Calculated properties

cubic CdTi2S4 in Fd-3m, cubic was studied in DFT-r2SCAN, where its calculated band gap equals 0.00 eV.
Within DFT-HSE06, trigonal CsCu3O2 in P-3m1, trigonal is found to have a calculated band gap of 2.74 eV.
triclinic Cs2Al2O(PO4)2 in P-1, triclinic was studied in GW (G0W0@r2SCAN), where its calculated band gap equals 8.57 eV.
Within DFT-HSE06, orthorhombic aluminum oxide chloride (AlOCl) in Pca2_1, orthorhombic is found to have a calculated band gap of 5.63 eV.
ScOCl in Pmmn was studied in DFT-HSE06, where its calculated band gap equals 6.00 eV.
Within DFT (LDA), trigonal SrMg2As2 in P-3m1, trigonal is found to have a calculated band gap of 1.20 eV.
orthorhombic Sn3SiO8 in Immm, orthorhombic was studied in HSE06@PBE, where its calculated band gap equals 3.27 eV.
Within r2SCAN+rVV10, RbCd2Bi2 in I4/mmm is found to have a calculated band gap of 0.00 eV.
tetragonal barium dioxide (at 10 GPa) was studied in HSE06@PBE, where its calculated band gap equals 3.85 eV.
orthorhombic Ca3In2As4 in Pnnm, orthorhombic (start: r²SCAN) was studied in GW (G0W0@r2SCAN), where its calculated band gap equals 1.07 eV.
Within WC, trigonal B2NP in P3m1, trigonal (+1.6% [1-100] uniaxial strain) is found to have a calculated band gap of 0.17 eV.
InGa2AlAs4 in Cm was studied in HSE06@PBE, where its calculated band gap equals 0.89 eV.
Within DFT-HSE06, orthorhombic Cu2HgTeI2 in Cmc2_1, orthorhombic is found to have a calculated band gap of 2.01 eV.
Within DFT-r2SCAN, trigonal YScGa2O6 in P-3m1, trigonal (biaxially strained by +1.5% in the (10-10) plane) is found to have a calculated band gap of 3.16 eV.
Within GW (G0W0@PBE), galena (lead sulphide) (biaxially strained by +2.4% in the (001) plane) is found to have a calculated band gap of 0.88 eV. Measurements on unstrained PbS (Fm-3m) find a band gap of 0.42 eV (300 K).
alpha-NaFeO2-type SrHfN2 was studied in DFT-HSE06, where its calculated band gap equals 1.17 eV.
cubic boron monoarsenide in F-43m, cubic (at 8 GPa) was studied in MS2, where its calculated band gap equals 1.47 eV. Measurements on BAs (zincblende, F-43m) at ambient pressure find a band gap of 1.82 eV.
Within DFT-PBE, tetragonal CsAuBr3 perovskite in I4/mmm, tetragonal is found to have a calculated band gap of 0.34 eV. When CsAuBr3 (I4/mmm) is measured, the band gap is 1.6 eV (optical measurement).
Within DFT-r2SCAN, B27 hafnium monoboride is found to have a calculated band gap of 0.00 eV. In the lab, HfB (cubic, Fm-3m) shows a band gap of 0 eV (a metal, no gap).
Within DFT-HSE06, monoclinic CsLi2(OH)3 in P2_1/m, monoclinic is found to have a calculated band gap of 6.15 eV.
SmTh2N2F5 in P3m1 was studied in DFT-r2SCAN (remark: 4f levels left out), where its calculated band gap equals 2.52 eV.
Within HSE06+D3, hexagonal zirconium(II) chloride (ZrCl2) in P6_3/mmc, hexagonal is found to have a calculated band gap of 1.32 eV.
tetragonal Be2PdS3 in P4_2/mmc, tetragonal was studied in DFT-HSE06, where its calculated band gap equals 2.52 eV.
BaSnWN4 in I-4 was studied in DFT-HSE06, where its calculated band gap equals 3.15 eV.